First-principles data

Calculations on Nb5Se4(110) on top of GdTaO4(11-1) with r2SCAN+rVV10 yield a smallest cross-interface atomic separation of 2.14 Å and a potential step due to the interface dipole of -0.0478 eV.
Calculations on the Hf-Ir-In compound Hf3Ir2In3 [P-62m] with DFT-r2SCAN yield a DOS at EF with SOC of 0.29 per eV per atom.
Calculations on CaAuAg3 [I4mm] with SOGGA yield an atomic volume of 21 A^3/atom.
Calculations on SrNpVO6 (strontium neptunium vanadium oxide) [P312] with DFT-r2SCAN yield a modulus of the Np atomic spin moment with SO coupling of 1.10 μ_B, a modulus of the V atomic spin moment with SO coupling of 0.69 μ_B and a spin contribution to the total magnetic moment with SOC of 1.92 μB per formula unit.
Calculations on the Ba-Sr-Mg compound BaSrMg6 [Amm2] with DFT-r2SCAN yield a reflectance at 450 nm of 67 %, a reflectance at 550 nm of 68 %, a reflectance at 633 nm of 79 % and a reflectance at 650 nm of 79 %.
Calculations on MnAl2(PO4)2(OH)2·8H2O [P-1] with r2SCAN+U shifted to the HSE06 gap yield a long-wavelength limit of the optical refractive index n∞ of 1.54, a high-frequency dielectric constant of 2.38, a real part of the complex refractive index at 589 nm of 1.55, a birefringence in the long-wavelength limit of 0.019, a 589 nm birefringence of 0.020 and an Abbe number (νd) of 85.
Calculations on migration of the C vacancy in Ti3AlC4 (titanium aluminum carbide) [Pm-3m] (path: the easiest) with r2SCAN on a learned potential's paths yield an activation energy for migration of 1.60 eV.
Calculations on Ni6Ge2P [P-62m] with DFT-r2SCAN yield a bare conduction-electron plasma energy Ep of 3.92 eV, a smallest principal Drude plasma energy ħω_p of 3.58 eV, an energy of the lowest-lying plasmon of 20.51 eV, a plasmonic quality factor −ε1/ε2 at 633 nm of 0.18, a fraction of incident sunlight absorbed by an opaque specimen of 43 % and a fraction of daylight transmitted by a 10-nm-thick film of 22 %.
Calculations on the interface of β-AlxIn1−xGaO3 (x = 0.5) with β-Al0.25In0.25Ga1.5O3 on a (001) β-Ga2O3 substrate with a dielectric-dependent hybrid + SOC (remark: this method failed a lab check: barrier for holes) yield a VBO (first layer relative to the second layer) of 0.193 eV.
With DFT-HSE06, we obtain for N_Te-H_i in zinc telluride (remark: the host may rearrange around N_Te–H_i(-2)) a net spin moment at charge -2 of 0 μ_B.
With DFT-r2SCAN, we obtain for half-Heusler SnCoV (at 600 K) a percentage ratio of third-order to harmonic forces under classical thermal sampling of 20, a Γ_4ph as a percentage of Γ_total for heat-carrying phonons of 15 and a percentage of lattice thermal conductivity from wave-like tunnelling of 2.
With DFT-r2SCAN, we obtain for the Zr-Ni-Ga compound ZrNi3Ga2 [P63/mmc] a bare conduction-electron plasma energy Ep of 3.63 eV, a smallest principal Drude plasma energy ħω_p of 2.12 eV, an energy of the lowest-lying plasmon of 15.13 eV, a fraction of incident sunlight absorbed by an opaque specimen of 45 %, a fraction of daylight transmitted by a 10-nm-thick film of 27 % and a width of the hyperbolic frequency range of 0.00 eV.
With DFT-PBEsol, we obtain for ZrPt2Si2 (zirconium platinum silicide) [I4/mmm] a density ρ of 11.31 g cm⁻³, a ⟨dNN⟩ of 2.472 Å, a unit-cell parameter a of 3.934 Å, a unit-cell edge length c of 10.20 Å and a mean bond length between the Pt site and its 4 nearest neighbours of 2.429 Å.
With DFT-HSE06, we obtain for the (10-10) facet of Fr3OI [P63/mmc] (7.0 Å film) (remark: doubtful: it includes the strain energy of another functional's geometry) a surface energy γ of 0.1 J/m².
With DFT-r2SCAN, we obtain for the (111) facet of Zr-Mn-Al compound ZrMn4Al [F-43m] (terminated by 3 Mn over Zr and, on the other side, terminated by Al over Mn) an average surface energy of 1.64 J/m² and an isotropic part of the mean tensile surface stress of -0.7 N/m.
Experimentally, CuAg3S2 (I41/amd) has a volume of 18.41 Å³/atom (diffraction). Calculations on jalpaite (CuAg3S2) with r2SCANh yield an atomic volume of 19 A^3/atom.
With r2SCAN + SOC, we obtain for NiPd5 [P-62m] an orbital moment μL of Ni for spins parallel to the c axis of 0.086 μ_B and an orbital moment μL of Ni with magnetisation parallel to [120] of 0.078 μ_B.
Calculations on BaCa3F8 (barium calcium fluoride) [Pm-3m] with DFT-r2SCAN yield a (Vxx − Vyy)/Vzz at the F site of 0.00.
With DFT-HSE06, we obtain for the point defect Si_Sb in PdLaSbO6 [P312] a (0/1-) thermodynamic transition level above the valence band edge of 1.05 eV and a (0/1-) thermodynamic transition level below the conduction band edge of 2.50 eV.
With DFT-PBEsol, we obtain for the Co-Ni-Ga compound CoNi2Ga [P4/mmm] a softest optical mode frequency at q = 0 (negative if unstable) of 163.1 cm^-1.
Calculations on chalcopyrite magnesium silicon phosphide with r2SCAN's harmonic phonons yield a zero-point correction to Eg from r2SCAN phonons, excluding lattice expansion of -83 meV and a band gap renormalization at 300 K (fixed lattice, r2SCAN phonons) of -136 meV.
Calculations on the (101) facet of Y-Pd-In compound Y5PdIn4 [P4/mmm] (6.9 Å film) with HSEsol (remark: doubtful: it includes the strain energy of another functional's geometry) yield a surface energy γ of 1.2 J/m².
Calculations on Hf2CAs [P63/mmc] with HISS yield an atomic volume of 16 A^3/atom.
Calculations on BiInS3 (bismuth indium sulfide) [Pnma] with r2SCAN+rVV10 yield a net magnetization of 0.0 Bohr magnetons per atom.